Calculated properties

According to DFT (PBEsol), LaZrAg<sub>2</sub>Sb<sub>2</sub> (No. 164) has an average volume per atom of 23 Å³ per atom.
According to r2SCAN+rVV10, AgPd3Cl8 (C2/m) has an average volume per atom of 23 Å³ per atom.
According to DFT (r2SCAN), CaIrSn3 (I4mm) has an average volume per atom of 25 Å³ per atom.
At the r2SCAN+rVV10 level, InZr<sub>3</sub>Te<sub>6</sub> (No. 11) shows an average volume per atom of 30 Å³ per atom.
At the DFT (r2SCAN) level, trirutile magnesium tantalate shows an average volume per atom of 11 Å³ per atom. Measurements on it find a volume of 11.38 Å³/atom (diffraction).
At the DFT (r2SCAN) level, Fe<sub>4</sub>Rh<sub>5</sub>Au (No. 123) shows an average volume per atom of 14 Å³ per atom.
According to DFT (r2SCAN), TiTaMnRu (No. 216) has an average volume per atom of 14 Å³ per atom.
At the DFT (r2SCAN) level, a random mixed crystal of Ir<sub>0.133</sub>Si<sub>0.867</sub>C (No. 216) shows an average volume per atom of 11 Å³ per atom.
At the DFT (PBEsol) level, zinc selenide (ZnSe) shows an average volume per atom of 22 Å³ per atom. Experiment gives it a volume of 22.76 Å³/atom (diffraction).
According to DFT (PBEsol), Pd<sub>2</sub>Au<sub>8</sub>Al (No. 12) has an average volume per atom of 16 Å³ per atom.
At the OFR2 level, HfCo<sub>3</sub>B<sub>2</sub> (No. 191) shows an average volume per atom of 10 Å³ per atom. As measured, it has a volume of 10.27 Å³/atom (diffraction).
According to DFT (r2SCAN), ordered In<sub>1.5</sub>Al<sub>0.5</sub>O<sub>3</sub> (No. 148) has an average volume per atom of 12 Å³ per atom.
At the r2SCAN+rVV10 level, K2PuSnBr8 (P2/m) shows an average volume per atom of 36 Å³ per atom.
At the PET-OMat-S (machine-learned potential) level, SrBaTi2N4 (P4mm) shows an average volume per atom of 16 Å³ per atom.
At the r2SCAN+rVV10 level, KCmCl<sub>4</sub> (No. 2) shows an average volume per atom of 28 Å³ per atom.
At the DFT (PBEsol) level, CoRhGe (No. 62) shows an average volume per atom of 13 Å³ per atom.